We ran PET-OMat-S (machine-learned potential) on tetragonal Ir3ZnGa2 [P4/mmm, no. 123] and found that its GH is 88.23 GPa, its Hill-averaged Young's modulus is 232.1 GPa, its elastic stiffness coefficient c11 is 335.7 GPa, its elastic stiffness coefficient c12 is 149.2 GPa, its elastic stiffness coefficient c13 is 147.4 GPa and its elastic stiffness coefficient c33 is 324.1 GPa.
We ran r2SCAN+U on RbYMnWO6 [P21] and found that its calculated bandgap energy is 2.60 eV.
When rhombohedral germanium antimonide [R3m, no. 160] is calculated with r2SCAN, the magnetization M is 0.00 μB per atom.
We ran r2SCAN on a Zr2Ag contact on BeTe(001) and found that its interface energy per unit area is 0.10 J/m2.
As measured, AgBiSe2 (P-3m1) has a band gap of 0.6 eV (at an unstated temperature). We ran HSE06 on AgBiSe2 [I41/amd] and found that its calculated bandgap energy is 0.39 eV.
We ran r2SCAN on orthorhombic Pd3Bi2Sb [Cmcm, no. 63] and found that its ωp is 5.66 eV, its root-mean-square Fermi velocity is 8.00 ×10⁵ m/s, its product of electrical resistivity ρ and carrier mean free path λ is 13.1 ×10⁻¹⁶ Ω m², its minimum plasma frequency is 5.52 eV, its Drude plasma energy (maximum over directions) is 5.83 eV and its resistivity–mean free path product along the best axis is 11.9 ×10⁻¹⁶ Ω m².
In experiments on Bi6Cu3S10I (Pnma), the volume is 23.98 Å³/atom (296 K, diffraction). We ran r2SCAN on orthorhombic Bi6Cu3S10I [Pnma, no. 62] and found that its volume is 24.2 Å³/atom.
When monoclinic MnPdAsO6 [C2/c, no. 15] is calculated with HSE06, the high-frequency dielectric constant ε∞ is 6.45, the refractive index is 2.54, the birefringence is 0.342, the sub-bandgap reflectance is 0.189 and the αel is 14.0 Å³ per formula unit.